DFT results

Calculations on Y2PdPtGa4Al8 (space group I4/mmm, #139) with MACE-MPA-0 (machine-learned potential) yield a transverse sound velocity v_t of the polycrystalline aggregate of 2.794 km s⁻¹ and a Debye temperature derived from elastic moduli of 351.4 K. Calculations on Ag2Cu2Cl7 (space group P-1, #2) with r2SCAN+U+rVV10 yield a convex hull distance ΔE_hull of 102 meV/atom and a mass density of 3.69 g/cm³. Calculations on CaV3O4 (space group Cmmm, #65) with r2SCAN+U yield a calculated smallest direct gap of 2.07 eV. With vdW-DF-cx, we obtain for Ca2Nb2O7 (space group C2/m, #12) (remark: doubtful: it includes the strain energy of another functional's geometry) a heat of formation of -3.19 eV/atom. As measured, Ca2Nb2O7 (P21) has a formation enthalpy of -3346 kJ/mol (298.15 K). With r2SCAN+rVV10, we obtain for Fe3Pd4 (space group R3, #146) a spin polarisation in the vicinity of the Fermi level of -65.88 % and a maximum spin magnetic moment on a single atom of 3.315 Bohr magnetons. Calculations on Ba2HfTiN4 (space group P4mm) (at 300 K) with r2SCAN yield a lattice heat conductivity of 6.8 W/mK, a κ_lat without phonon-isotope scattering of 6.8 W/mK, a polycrystalline lattice thermal conductivity (100 nm grain size) of 4.8 W/mK, a phonon thermal diffusivity D_ph of 3.4 mm²/s, an isochoric volumetric heat capacity of 1.98 MJ/(m³ K) and an anharmonic phonon line width in % of frequency (heat-capacity-weighted average) of 1.6. Calculations on glassy Si0.86B0.14Ox with r2SCAN+rVV10 (remark: a learned potential made the glass) yield a ρ of 2.174 g/cm³, a Young's modulus of 59.010 GPa, an avg. CN of cations of 3.862, a bond length (mean) of 1.594 Å and a formation energy relative to the pure elements of -2.917 eV/atom. With r2SCAN, we obtain for BaTiO3 (space group P-3m1) a hole effective mass in the ab plane of 3.2 m0 and a hole effective mass along the c axis of 22 m0. Calculations on Nb2CoIrPt8 (space group P-4m2, #115) with OFR2 (remark: doubtful: it includes the strain energy of another functional's geometry) yield a heat of formation of -0.06 eV/atom. With PBEsol, we obtain for La4SnPTe2 (space group P2/m) an atomic volume of 31.6 A^3/atom. Calculations on Na2TlAsCl6 (space group R3, #146) with r2SCAN+rVV10 yield a ⟨V_Bader⟩(Na) of 9.2 Å3, a ⟨V_Bader⟩(Tl) of 31.8 Å3, a ⟨V_Bader⟩(As) of 14.4 Å3 and a ⟨V_Bader⟩(Cl) of 32.9 Å3. With r2SCAN+rVV10, we obtain for Ga2O2(SeO3) (space group P1, #1) a calculated smallest direct gap of 4.17 eV. Calculations on hole transport in Al2Ge2O7 (space group C2/c, #15) with r2SCAN + spin-orbit coupling (remark: The holes are so heavy that they may hop rather than move in bands, which the calculation assumes) yield a S (600 K, doping 1e+18 cm⁻³) of 804 μV/K, a S (600 K, doping 1e+19 cm⁻³) of 606 μV/K, a S (600 K, doping 1e+20 cm⁻³) of 408 μV/K and a S (600 K, doping 1e+21 cm⁻³) of 214 μV/K. Calculations on La6RuIr2Pt (space group R3, #146) with r2SCAN yield an unscreened Drude plasma frequency ħω_p of 2.44 eV, a smallest principal Drude plasma energy ħω_p of 2.33 eV, a lowest-energy plasmon of 10.35 eV, a total solar absorptance of an opaque surface of 48 %, a T_lum (film thickness 10 nm) of 26 % and a hyperbolic bandwidth of 0.00 eV. With LDA, we obtain for the (10-10) surface of Y3CuAl3Si2 (space group P-62m) (11.9 Å film) (remark: doubtful: it includes the strain energy of another functional's geometry) an E_surf of 1.45 J/m^2. Calculations on CaMgTe2 (space group R-3m, #166) with LDA yield a lowest Γ-point phonon frequency excluding acoustic modes (imaginary reported as negative) of 85.97 1/cm. Calculations on Na3YbF7 (space group Cm, #8) with r2SCAN yield a ⟨V_Bader⟩(Na) of 8.4 Å3, a ⟨V_Bader⟩(Yb) of 11.1 Å3 and a ⟨V_Bader⟩(F) of 16.0 Å3. With r2SCAN with HSE06 band edges, we obtain for a La dopant on a Hg site in SrHg2O2Cl2 (space group P21/c, #14) (position 4e, fractional coordinates 0.4, 0.67, 0.37, with the crystal's decomposition phases as atomic reservoirs) (remark: further charges may be stable) a formation energy at the VBM for charge state +1 of -1.41 eV and a formation energy at the VBM for charge state -1 of 4.40 eV. Calculations on InSnSe (space group I4/mmm, #139) with r2SCAN+rVV10 yield a density of states at the Fermi level with spin-orbit coupling of 0.30 per eV per atom. Calculations on a C dopant on an O site in glassy lanthanum-aluminum-oxygen (20 at.% La, 20 at.% Al and 60 at.% O) (averaged over sites) with HSE06 (remark: this method missed its lab check; a learned potential made the glass; only 1 of 6 sites gave a value) yield an unrelaxed charge transition level from E_VBM, 0 → -1 in the 0 geometry of 4.20 eV and an E_c − E_vert(0→-1) of 1.12 eV. Calculations on chalcopyrite ZnGeAs2 (space group I-42d) (+1.2% biaxial strain in the (110) plane) with r2SCAN yield a lowest Γ-point phonon frequency excluding acoustic modes (imaginary reported as negative) of 76.14 1/cm. With r2SCAN+rVV10, we obtain for the (11-20) surface of Zn3BeTe4 (space group P3m1, #156) a surface IP of 5.52 eV. With r2SCAN, we obtain for Co12Zn2P7 (space group P-6, #174) a ⟨V_Bader⟩(Co) of 10.0 Å3, a ⟨V_Bader⟩(Zn) of 11.3 Å3 and a ⟨V_Bader⟩(P) of 12.9 Å3. With r2SCAN, we obtain for Hg2ZnO3 (space group Cmc21) a total solar absorptance of an opaque surface of 80 %, a T_lum (film thickness 10 nm) of 71 %, a hyperbolic bandwidth of 0.00 eV and an avg. Im ε_inter for λ from 800 to 2500 nm of 4.4.